First-principles data

formula, symmetry, system, experimental value, method, remark, top zone-centre optical mode [cm^-1]
Zr4NiPt3Ge4, Pm, -, -, PET-OMat-S (machine-learned potential), without LO-TO splitting, 255
TaSi4C4Sn, P3m1, -, -, PET-OMat-S (machine-learned potential), without LO-TO splitting, 879
HfTeF2, R3m, -, -, HSE06, without LO-TO splitting, 490
SiOF2, P21, -, -, r²SCAN+rVV10, without LO-TO splitting, 1200
IrPtSn4, P4/mmm, "(001) biaxial strain, ε∥ = +1.6%, ε⊥ = 0", -, SG4, without LO-TO splitting, 185
SrMg2Cd2, I4/mmm, -, -, HSE06, without LO-TO splitting, 215
BaCaIrAgN, Imma, +1% (001) biaxial strain, -, PBEsol, without LO-TO splitting, 830
calcium fluoride, Fm-3m, -, "highest zone-centre phonon 320 cm⁻¹ (fluorite, Raman spectroscopy)", optB86b-vdW, without LO-TO splitting, 323
Ga5P4Sb, R3m, external pressure of 6 GPa, -, PET-MAD-S 1.6 (machine-learned potential), without LO-TO splitting, 416
Ti3Zn2Ga, P4/mmm, +0.75% biaxial strain in the (001) plane, -, r²SCAN, without LO-TO splitting, 258
Sn2ZrS2Se4, P-3m1, with the lattice vectors of Sn2TiS2Se4, -, r²SCAN+rVV10, without LO-TO splitting, 336
NbPt2, Immm, +0.8% (001) biaxial strain, -, PBEsol, without LO-TO splitting, 191
Co2ZnGe2, P-3m1, with the lattice vectors of Co2SiGe2, -, r²SCAN, without LO-TO splitting, 289
Au2InScSe3S, P1, -, -, r²SCAN, without LO-TO splitting, 341
LaTiPt2Zn, I-4m2, -, -, PBEsol, without LO-TO splitting, 228
Tb7MnBr12, R-3, -, -, r²SCAN+rVV10, without LO-TO splitting, 222